First-principles data

At the r²SCAN level, Zn2Te3O8 in C2/c shows an energy above the ground-state hull of 0.0 meV/atom, a cohesive energy per atom of 3.78 eV/atom, a ρ of 5.54 g/cm³ and a formation enthalpy with spin-orbit coupling of -1.267 eV/atom. In the lab, Zn2Te3O8 (C2/c) shows a formation enthalpy of -1722 kJ/mol, or -1.373 eV/atom (powder, 298.15 K, acid-solution calorimetry in 5 N HCl).
According to r2SCAN+rVV10, LiSO3F in C2/m has a bulk-to-shear modulus ratio of 1.88, a compressional wave velocity of 3.69 km s⁻¹, a transverse speed of sound of 2.06 km s⁻¹, an average sound velocity of 2.29 km s⁻¹, a Θ_D of 297 K and a minimal lattice thermal conductivity (k_min) of 0.82 W m-1 K-1.
At the r2SCAN+rVV10 level, barium calcium manganese telluride (BaCaMnTe3) in Cmcm, #63 shows a C11 of 66.5 GPa, a C12 of 26.6 GPa, a C13 of 14.8 GPa, a C22 of 49.4 GPa, a C23 of 15.7 GPa and a C33 of 51.5 GPa.
According to ωB97X, ZnSiPSb in I2_12_12_1, #24 (on the lattice of ZnSiPAs) has a computed bandgap of 5.02 eV.
At the r2SCAN+rVV10 level, monoclinic lanthanum oxyorthosilicate (10-1) with an orthorhombic dicalcium silicide (001) overlayer shows a work of separation (WoS) of 1.10 J m-2, a shortest nearest-neighbour distance across the interface of 2.27 angstrom and an interfacial dipole shift of 0.119 eV.
At the r²SCAN level, TiVCoAl intermetallic in F-43m, #216 shows a Curie point temperature of 912 K, a mean-field transition temperature T_MF of 1110 K, a T_CW of 1100 K, a D_sw of 690 meV Å² and an exchange stiffness coefficient of 15 pJ/m.
According to r2SCAN + SOC, Ni4PtAl in C2/m has a spin magnetization of 0.38 T.
According to r2SCAN+rVV10 shifted to the HSE06 gap, AcI2F in R3m, #160 has a direct absorption onset at α = 1 μm⁻¹ of 4.36 eV, a computed absorption onset energy minus bandgap of 0.08 eV, a direct absorption onset at α = 10 μm⁻¹ of 5.30 eV, an absorption coefficient at 589 nm from direct transitions of 0.00 per μm and a theoretical maximum power conversion efficiency of a 0.5 μm thick solar cell from direct absorption of 0.0 %.
According to r2SCAN + SOC, p-type conduction in barium tin vanadium oxide (BaSnV2O8) in C2/m, #12 has a S at carrier concentration 1e+18 cm⁻³ and T = 300 K of 658 μV K⁻¹, a S at carrier concentration 1e+19 cm⁻³ and T = 300 K of 460 μV K⁻¹, a S at carrier concentration 1e+20 cm⁻³ and T = 300 K of 266 μV K⁻¹ and a S at carrier concentration 1e+21 cm⁻³ and T = 300 K of 101 μV K⁻¹.
At the r²SCAN level, WPd9Zn2 in P4/mmm shows a cell volume per atom of 14.7 Å³/atom.
At the r²SCAN level, V2RhIr3 intermetallic in Cmmm, #65 shows a V 3d contribution to N(E_F) in states per eV per V atom of 0.88, a Rh 4d contribution to N(E_F) in states per eV per Rh atom of 0.50 and an Ir 5d contribution to N(E_F) in states per eV per Ir atom of 0.43.
At the r²SCAN level, CuDy2B8O16 in P2_1/c, #14 (at 300 K) shows a cutoff frequency for 50% of the phonon heat transport in 100 nm grains of 86 1/cm and a cutoff frequency for 90% of the phonon heat transport in 100 nm grains of 468 1/cm.
At the r2SCAN+rVV10 level, yttrium zinc sulfide (Y3ZnS) in Pnma, #62 shows a ΔE_f of -1.05 eV/atom.
According to AMSET (on r2SCAN's bands), BaCuScS3 in Cmcm has an electron mobility in the photodiode of 24.2 cm2/V·s and a μ_p in the photodiode of 19.6 cm2/V·s.
According to r2SCAN+rVV10 shifted to the HSE06 gap, BaHfSe3 in Cmcm has a refractive index n (λ → ∞) of 2.83, an optical dielectric constant of 7.99, a refractive index n (λ = 589 nm) of 3.36, a birefringence in the long-wavelength limit of 0.300, a birefringence (λ = 589 nm) of 0.630 and a direct absorption onset at α = 1 μm⁻¹ of 1.56 eV.
At the r²SCAN level, francium radium zinc fluoride (Fr2RaZn3F12) in R-3m, #166 shows a magnitude of m_s(Zn) with SOC of 0.21 μB and a total m_s (with SOC) of 1.97 μB per formula unit.
At the AM05 level, V6AlZn in Pm-3 (remark: doubtful: it includes the strain energy of another functional's geometry) shows a ΔE_f of -0.05 eV/atom.
At the r²SCAN level, Ca2AuZn2 intermetallic in C2/m, #12 shows an optical absorption per unit volume of a small spherical particle in water between 400 and 700 nm of 29 μm²/μm³ and an optical absorption per unit volume of a small spherical particle in water between 700 and 1350 nm of 4.7 μm²/μm³.
According to r²SCAN, the (010) surface of K3TaNb2B6O18 in Pc has a surface ionization potential (IP) of 6.60 eV.
According to r2SCAN+rVV10, C30H18CuN2O8Re2S10 in P-1, #2 has a principal component of the electric field gradient at the nitrogen site of -3.93 ×10²¹ V/m², a η_Q(N) of 0.85, a N quadrupolar coupling constant C_Q (absolute value) of 1.94 MHz, a highest nuclear quadrupole resonance frequency of nitrogen of 1.87 MHz, a principal component of the electric field gradient at the copper site of -12.2 ×10²¹ V/m² and a η_Q(Cu) of 0.25.
At the HSE06 level, HfFeIrAl intermetallic in F-43m, #216 shows an optical dielectric constant of 18.5, a refractive index of 4.31, a linear birefringence of 0.000, a sub-bandgap reflectance of 0.388 and a clamped-ion polarisability of 11.8 Å³ per formula unit.
According to HSE06 + SOC, p-type conduction in C14H16N14Zn in C2/m, #12 (remark: The holes are so heavy that they may hop rather than move in bands, which the calculation assumes) has a (PF/τ)_max (300 K) of 4.4 ×10¹⁰ W/(m K² s), a (PF/τ)_max (600 K) of 3.6 ×10¹⁰ W/(m K² s) and a (PF/τ)_max (900 K) of 3.0 ×10¹⁰ W/(m K² s).
According to r2SCAN+rVV10, C12H22Er2O23 in P1, #1 has an effective mass of electrons of 7.80 mₑ.
According to PBEsol, Ba3GeS4O in R3m has a static relative permittivity of 12.0.